{"compound": "Nb2CP", "space_group": "P63/mmc", "method": "DFT (r2SCAN)", "shear modulus [GPa]": 147, "Young's modulus [GPa]": 365, "Poisson ratio": 0.24, "density [g/cm³]": 6.96, "hydrostatic bulk modulus [GPa]": 232, "universal anisotropy index": 0.30, "lab value": "density = 7.09 g/cm³ (theoretical density from lattice parameters)"}
{"compound": "rhombohedral SrSnN2", "space_group": "R-3m", "method": "DFT (r2SCAN)", "shear modulus [GPa]": 80, "Young's modulus [GPa]": 202}
{"compound": "tetragonal La4AgIn3", "space_group": "P4/mmm", "method": "DFT (r2SCAN)", "shear modulus [GPa]": 21.9, "Young's modulus [GPa]": 57.3, "Poisson ratio": 0.31, "density [g/cm³]": 6.96, "hydrostatic bulk modulus [GPa]": 49.6, "universal anisotropy index": 1.6}
{"compound": "monoclinic TiMn3", "space_group": "Cm", "method": "DFT (r2SCAN)", "shear modulus [GPa]": 85, "Young's modulus [GPa]": 184}
{"compound": "Fe7Co", "space_group": "P2/m", "method": "DFT (r2SCAN)", "shear modulus [GPa]": 71.4, "Young's modulus [GPa]": 190, "Poisson ratio": 0.33, "density [g/cm³]": 8.06, "universal anisotropy index": 1.2}
{"compound": "tetragonal Sc4RhIn3", "space_group": "P4/mmm", "method": "DFT (r2SCAN)", "shear modulus [GPa]": 40.2, "Young's modulus [GPa]": 104, "Poisson ratio": 0.29, "density [g/cm³]": 6.22, "hydrostatic bulk modulus [GPa]": 82.1, "universal anisotropy index": 0.91}
{"compound": "trigonal LaMg2As2", "space_group": "P-3m1", "method": "DFT (r2SCAN)", "shear modulus [GPa]": 41.5, "Young's modulus [GPa]": 103, "Poisson ratio": 0.24, "density [g/cm³]": 4.65, "hydrostatic bulk modulus [GPa]": 65.8, "universal anisotropy index": 0.32}
{"compound": "orthorhombic Zn2BeO3", "space_group": "Imm2", "method": "DFT (r2SCAN)", "shear modulus [GPa]": 65.5, "Young's modulus [GPa]": 174, "Poisson ratio": 0.33, "density [g/cm³]": 5.25, "hydrostatic bulk modulus [GPa]": 166, "universal anisotropy index": 1.2}
{"compound": "monoclinic Ca2Ag2In", "space_group": "C2/c", "method": "DFT (r2SCAN)", "shear modulus [GPa]": 18.7, "Young's modulus [GPa]": 49.7, "Poisson ratio": 0.33, "density [g/cm³]": 5.45, "hydrostatic bulk modulus [GPa]": 47.4, "universal anisotropy index": 0.31}
{"compound": "orthorhombic MoPd4Au", "space_group": "Pmmm", "method": "DFT (r2SCAN)", "shear modulus [GPa]": 74.5, "Young's modulus [GPa]": 199, "Poisson ratio": 0.33, "density [g/cm³]": 13, "hydrostatic bulk modulus [GPa]": 201, "universal anisotropy index": 0.66}
{"compound": "orthorhombic Cu2Au", "space_group": "Cmcm", "method": "DFT (r2SCAN)", "shear modulus [GPa]": 41.0, "Young's modulus [GPa]": 113, "Poisson ratio": 0.38, "density [g/cm³]": 13.2, "hydrostatic bulk modulus [GPa]": 159, "universal anisotropy index": 1.4}
{"compound": "tetragonal Li24Mn3SnCl32", "space_group": "I4/mmm", "method": "r2SCAN+U", "shear modulus [GPa]": 19, "Young's modulus [GPa]": 47}
{"compound": "tetragonal Ba3LaIn4", "space_group": "P4/mmm", "method": "DFT (r2SCAN)", "shear modulus [GPa]": 17.0, "Young's modulus [GPa]": 42.5, "Poisson ratio": 0.25, "density [g/cm³]": 5.70, "hydrostatic bulk modulus [GPa]": 28.7, "universal anisotropy index": 1.4}
{"compound": "rhombohedral Sc4NiZnGa2", "space_group": "R-3m", "method": "DFT (r2SCAN)", "shear modulus [GPa]": 50.0, "Young's modulus [GPa]": 127, "Poisson ratio": 0.27, "density [g/cm³]": 5.16, "hydrostatic bulk modulus [GPa]": 92.7, "universal anisotropy index": 0.77}
{"compound": "CuTeCl5", "space_group": "C2", "method": "r2SCAN+U+rVV10", "shear modulus [GPa]": 10, "Young's modulus [GPa]": 25}
{"compound": "NaCl-type rubidium iodide", "method": "r2SCAN+rVV10", "shear modulus [GPa]": 5.9, "Young's modulus [GPa]": 15.4, "Poisson ratio": 0.30, "density [g/cm³]": 3.62, "hydrostatic bulk modulus [GPa]": 12.6, "universal anisotropy index": 4.5, "lab value": "shear modulus = 5.03 GPa, Young's modulus = 13.04 GPa (NaCl structure, polycrystal, 298 K, Voigt-Reuss-Hill average of single-crystal constants, from single-crystal elastic constants), Poisson's ratio = 0.31 (polycrystal, 298 K), density = 3.55 g/cm³ (cubic, 298 K), bulk modulus = 11 GPa (295 K, average of room-temperature measurements in Landolt-Börnstein)"}
{"compound": "In2Te2S", "space_group": "Imm2", "method": "r2SCAN+rVV10", "shear modulus [GPa]": 14, "Young's modulus [GPa]": 36}
{"compound": "rhombohedral Ca3LaRhO6", "space_group": "R-3c", "method": "DFT (r2SCAN)", "shear modulus [GPa]": 39.6, "Young's modulus [GPa]": 107, "Poisson ratio": 0.35, "density [g/cm³]": 5.22, "hydrostatic bulk modulus [GPa]": 117, "universal anisotropy index": 1.3}
{"compound": "CoInTeO6", "space_group": "P312", "method": "r2SCAN+U", "shear modulus [GPa]": 92.8, "Young's modulus [GPa]": 239, "Poisson ratio": 0.29, "density [g/cm³]": 6.64, "hydrostatic bulk modulus [GPa]": 180, "universal anisotropy index": 0.19}
{"compound": "Hf3AlC", "space_group": "Pm-3m", "method": "DFT (r2SCAN)", "shear modulus [GPa]": 81, "Young's modulus [GPa]": 207}
{"compound": "triclinic SiAsS", "space_group": "P-1", "method": "r2SCAN+rVV10", "shear modulus [GPa]": 13, "Young's modulus [GPa]": 34}
{"compound": "rhombohedral GaAlSe3", "space_group": "R3m", "method": "r2SCAN+rVV10", "shear modulus [GPa]": 24, "Young's modulus [GPa]": 60}
{"compound": "monoclinic Gd2HfO5", "space_group": "C2/c", "method": "DFT (r2SCAN)", "shear modulus [GPa]": 50.5, "Young's modulus [GPa]": 135, "Poisson ratio": 0.34, "density [g/cm³]": 8.20, "hydrostatic bulk modulus [GPa]": 135, "universal anisotropy index": 1.1}
{"compound": "monoclinic PdGa2Br8", "space_group": "C2/m", "method": "r2SCAN+rVV10", "shear modulus [GPa]": 5.6, "Young's modulus [GPa]": 14.4, "Poisson ratio": 0.28, "density [g/cm³]": 4.31, "hydrostatic bulk modulus [GPa]": 10.0, "universal anisotropy index": 1.5}
{"compound": "Nb6FeGa2", "space_group": "P-62m", "method": "DFT (r2SCAN)", "shear modulus [GPa]": 81.5, "Young's modulus [GPa]": 211, "Poisson ratio": 0.30, "density [g/cm³]": 8.33, "hydrostatic bulk modulus [GPa]": 172, "universal anisotropy index": 0.14}
{"compound": "monoclinic MoAs2O7", "space_group": "P21/c", "method": "r2SCAN+U+rVV10", "shear modulus [GPa]": 19, "Young's modulus [GPa]": 47}
{"compound": "rhombohedral HgGa4Sb4Te", "space_group": "R3m", "method": "r2SCAN+rVV10", "shear modulus [GPa]": 29, "Young's modulus [GPa]": 74}
{"compound": "monoclinic Ti3NbO8", "space_group": "C2/m", "method": "r2SCAN+U", "shear modulus [GPa]": 108, "Young's modulus [GPa]": 280, "Poisson ratio": 0.29, "density [g/cm³]": 4.63, "hydrostatic bulk modulus [GPa]": 224, "universal anisotropy index": 1.3}
{"compound": "tetragonal SrCoSiH", "space_group": "P4/nmm", "method": "DFT (r2SCAN)", "shear modulus [GPa]": 47, "Young's modulus [GPa]": 115}
{"compound": "Nb3Sb", "space_group": "Pm-3n", "method": "DFT (PBEsol)", "shear modulus [GPa]": 90, "Young's modulus [GPa]": 233}
{"compound": "tetragonal CaAgSe2", "space_group": "P4/mmm", "method": "DFT (r2SCAN)", "shear modulus [GPa]": 25.9, "Young's modulus [GPa]": 67.7, "Poisson ratio": 0.31, "density [g/cm³]": 5.40, "hydrostatic bulk modulus [GPa]": 59.1, "universal anisotropy index": 1.7}
{"compound": "orthorhombic In3SnBr5", "space_group": "P212121", "method": "r2SCAN+rVV10", "shear modulus [GPa]": 7.5, "Young's modulus [GPa]": 20.0, "Poisson ratio": 0.34, "density [g/cm³]": 5.06, "hydrostatic bulk modulus [GPa]": 20.8, "universal anisotropy index": 0.52}